Calculated properties

formula, symmetry, system, method, remark, volume [Å³/atom], expt.
NH3OF4, "R3, No. 146", -, r2SCAN+D4, -, 13.1, -
rock-salt BaSe, Fm-3m, at 1 GPa, DFT-PBEsol, -, 34.4, BaSe (Fm-3m) at ambient pressure: volume 35.94 Å³/atom (diffraction)
WMo, Cmmm, -, DFT (LDA), -, 15.3, -
CaNa4CS, "P-6m2, No. 187", -, CHGNet 0.3.0 (machine-learned potential), doubtful: it relaxed to a cell whose proportions differ from the given one's by over 8%, 22.9, -
hcp Sc, P63/mmc, -4.5% uniaxial strain along [0001], PW91, -, 23.8, unstrained Sc (P63/mmc): volume 25.00 Å³/atom (diffraction)
Cu4CsS3, "P4/mmm, No. 123", -, DFT-r2SCAN, -, 18.9, -
α-boron, -, at 5 GPa, PBE+D3, -, 7.0, B (R-3m) at ambient pressure: volume 7.32 Å³/atom (diffraction)
Cl2·2H2O, "C2, No. 5", -, r2SCAN+D4, -, 13.9, -
WNbI2Cl4, "P-1, No. 2", -, r2SCAN+U+rVV10, -, 29.6, -
CrFeSi2, "P2_1, No. 4", -, DFT-PBEsol, -, 11.2, -
RhCsP, "P4/nmm, No. 129", -, DFT-PBE, -, 32.4, -
MnSe2O5, Fdd2, -, r2SCAN+U, -, 15.9, MnSe2O5 (Pbcn): volume 14.21 Å³/atom (diffraction)
VNaCs2Cl6, "Fm-3m, No. 225", -, DFT (LDA), -, 24.9, "volume 27.72 Å³/atom (296 K, diffraction)"
hcp magnesium metal, "P6_3/mmc, No. 194", -, revTPSS, -, 22.6, volume 23.79 Å³/atom (diffraction)
zircon-type yttrium orthovanadate, -, -, r2SCAN+rVV10, -, 13.2, volume 13.28 Å³/atom (diffraction)
Os3LuB2, "P6/mmm, No. 191", -, DFT-PBE, -, 13.3, volume 13.16 Å³/atom (diffraction)